Calculated properties

In5Al3P4Sb4 [R3m] by hybrid DFT (HSE06) → calculated direct gap Eg,dir 0.188 eV
CuMn2InTe4 [I-42m] by r²SCANh → calculated direct gap Eg,dir 1.881 eV, maximum local spin moment 4.569 Bohr magnetons
MgAl2GeO6 [P-3m1], biaxially strained by -2.4% in the (0001) plane by QSGW → calculated direct gap Eg,dir 4.685 eV
CsKTe [R-3m] by HISS → calculated direct gap Eg,dir 3.080 eV
Cd2GeSe4 [I-4] by hybrid DFT (HSE06) → calculated direct gap Eg,dir 1.926 eV
Pb4SSe2Te [P4/mmm] by hybrid DFT (HSE06) → calculated direct gap Eg,dir 0.507 eV
weberite-type La3NbO7 [Pnma], biaxially strained by +2.4% in the (100) plane by hybrid DFT (HSE06) → calculated direct gap Eg,dir 4.535 eV, orientationally averaged effective hole mass (harmonic average) 2.668 m_0
Mg3Nb2O8 [C2/m], -3% strain along the [100] axis, no transverse cell relaxation by WC → calculated direct gap Eg,dir 4.439 eV
zinc blende LiI by hybrid DFT (HSE06) → calculated direct gap Eg,dir 5.408 eV [experiment: LiI (NaCl structure, Fm-3m): band gap = 6.1 eV]
In6SbAs5 [Cm] by TASK → calculated direct gap Eg,dir 0.204 eV
Sr2AlNbO6 [Fm-3m], +3% biaxial strain in the (001) plane by DFT (PBEsol) → calculated direct gap Eg,dir 2.871 eV
LiTiRhSn [F-43m] by DFT (r2SCAN) → calculated direct gap Eg,dir 1.618 eV
Ba2SeH2 [P-3m1], at 8 GPa by hybrid DFT (HSE06) → calculated direct gap Eg,dir 2.819 eV
W4S3Se5 [P3m1], biaxially strained by +2.4% in the (0001) plane by DFT (LDA) (remark: doubtful: the gap is so narrow that the bands may be crossed or inverted) → calculated direct gap Eg,dir 0.451 eV
Cd2Sn2SSe3 [P3m1] by hybrid DFT (HSE06) → calculated direct gap Eg,dir 1.498 eV
CaHgBr2(11-20) surface [R-3m], 10.4 Å thick film by DFT (LDA) → calculated direct gap Eg,dir 1.923 eV
LaSbO4 [C2/c] by HISS → calculated direct gap Eg,dir 5.428 eV
TaNbSbO7F [Amm2] by TPSS → calculated direct gap Eg,dir 2.366 eV
In4AsPSb2 [I-4], under +0.75% shear between [001] and [110] by hybrid DFT (HSE06) → calculated direct gap Eg,dir 0.478 eV, strain energy per atom 0.216 meV per atom, τ 0.285 GPa
Sc5GaN6 [C2/m], +3% (001) biaxial strain, out-of-plane dimension fixed by GW (G0W0 from PBEsol) → calculated direct gap Eg,dir 2.383 eV
W4SnS10 [Cm], sheet, 1 layer by HISS → calculated direct gap Eg,dir 0.282 eV
Sr2AuO2Br [R-3m] by DFT (LDA) → calculated direct gap Eg,dir 2.511 eV
C8H4N2 [P21/c] by r²SCAN+D3(BJ) → calculated direct gap Eg,dir 3.453 eV
MgHgO2 [R-3m], +2% uniaxial strain along [1-100] by hybrid DFT (HSE06) → calculated direct gap Eg,dir 3.652 eV, strain energy per atom 1.914 meV per atom, stress along the uniaxial loading direction (positive for tension) 2.483 GPa
SnGeO4 [I-4m2], at 15 GPa by hybrid DFT (HSE06) → calculated direct gap Eg,dir 4.670 eV
3R-MoS2 [R3m] by HSE06+D3(BJ) → calculated direct gap Eg,dir 2.381 eV
Sc4S4TeSe [Imm2] by hybrid DFT (HSE06) → calculated direct gap Eg,dir 2.570 eV
La5AgS8 [I-4] by DFT (PBEsol) → calculated direct gap Eg,dir 1.776 eV
KNa2VO4 [I-42m], at 5 GPa by DD-PBE0 → calculated direct gap Eg,dir 7.590 eV
LaScO3 [P63/mmc] by HISS+SOC → calculated direct gap Eg,dir 5.776 eV [experiment: LaScO3 (Pnma): band gap = 6.0 eV (onset of optical conductivity)]
BaSrAgP [F-43m] by DFT (r2SCAN) (remark: doubtful) → calculated direct gap Eg,dir 0.844 eV
BeCuGaSe3 [Cc], biaxially strained by -1% in the (001) plane by hybrid DFT (HSE06) → calculated direct gap Eg,dir 2.262 eV, strain energy per atom 2.129 meV per atom, mean in-plane stress σ∥ (positive = tensile) -1.698 GPa